DFT results

[DFT-r2SCAN] Ca2Pt2ZnIn3 (Cm): reflectance (λ = 450 nm) = 49 %, reflectance (λ = 550 nm) = 48 %, reflectance (λ = 633 nm) = 56 %, reflectance (λ = 650 nm) = 58 %
[DFT-r2SCAN] Ag2C2O5 (P1): second-order elastic constant C45 = 3.2 GPa, second-order elastic constant C46 = 0.9 GPa, second-order elastic constant C56 = 1.5 GPa
[DFT-r2SCAN] tetragonal NiIrO4(101) surface (I41md), terminated by O over IrO2, O and Ir: E_vac − EF = 6.1 eV
[r²SCAN+rVV10] a-Si0.45C0.55:H (20 at.% H, mass density 2.317 g cm⁻³) (remark: a learned potential made the glass; this method failed its lab check; its conductivities tend to be low): harmonic Allen-Feldman heat conductivity at 300 K = 0.988 W m-1 K-1, thermal diffusivity a (T = 300 K) = 0.520 mm²/s
[DFT-r2SCAN] MgTaSn (P4/nmm): CIE L* = 75, colour parameter a* = 0.00, color parameter b* = 2, CIE 1976 a,b chroma = 2
[PET-OMAD-S (machine-learned potential)] PbHgSTe (Pmm2): enthalpy of formation = -0.2 eV per atom
[AM05] La2Ag3Zn (Cm) (remark: doubtful: it includes the strain energy of another functional's geometry): enthalpy of formation = -0.3 eV per atom
[r²SCAN+U] Sr0.6Ca0.4Ni4O8 (R-3m), disordered solid solution: mean absolute spin magnetic moment within Ni atomic spheres = 0.43 μB
[DFT-r2SCAN] hexagonal KEuP3O9 (P-6c2): enthalpy of formation = -2.6 eV per atom
[r²SCAN+rVV10 with HSE06 band edges] rhombohedral CdAlAsSe (R3m), aluminum-on-cadmium antisite defect, growth conditions giving the lowest defect formation energy: defect formation energy with EF halfway between the VBM and CBM = -0.10 eV
[DFT-r2SCAN] cubic Ta8CN7 (Fm-3m): tantalum 5d occupation number per atom = 3.3, band center ε_5d − EF of occupied Ta states = -4.91 eV, carbon 2p occupation number per atom = 3.3, band center ε_2p − EF of occupied C states = -6.19 eV, nitrogen 2p occupation number per atom = 4.2, band center ε_2p − EF of occupied N states = -6.95 eV
[r²SCAN with spin–orbit coupling] orthorhombic cesium octahydridotriborate (CsB3H8) (Cmcm), holes in the valence band: thermopower S with 1e+18 carriers/cm³ at 300 K = 782 μV K⁻¹, thermopower S with 1e+19 carriers/cm³ at 300 K = 583 μV K⁻¹, thermopower S with 1e+20 carriers/cm³ at 300 K = 385 μV K⁻¹, thermopower S with 1e+21 carriers/cm³ at 300 K = 187 μV K⁻¹
[DFT-r2SCAN] Hf4PtGa (P4/mcc): electric field gradient (EFG) Vzz at gallium nuclei = 7.27 ×10²¹ V/m², EFG asymmetry parameter η at the Ga site = 0.00
[B3LYP] scheelite strontium tungsten oxide: enthalpy of formation = -2.9 eV per atom; vs experiment: formation enthalpy -1639 kJ/mol (298 K, Barin's thermochemical tables)
[r²SCAN, against HSE06's band edges] monoclinic Ag2Ga2SeS3 (C2), substitutional nickel on the gallium site: defect acceptor level above the valence band edge = 0.92 eV, ionization energy of the deepest defect level, measured from the nearer band edge = 0.92 eV, defect PL peak position = 0.89 eV, classical capture barrier height in the configuration coordinate diagram = 0.90 eV
[r²SCAN with spin–orbit coupling] MgTiMoO6 (P42nm): r2SCAN band gap with spin-orbit coupling = 1.67 eV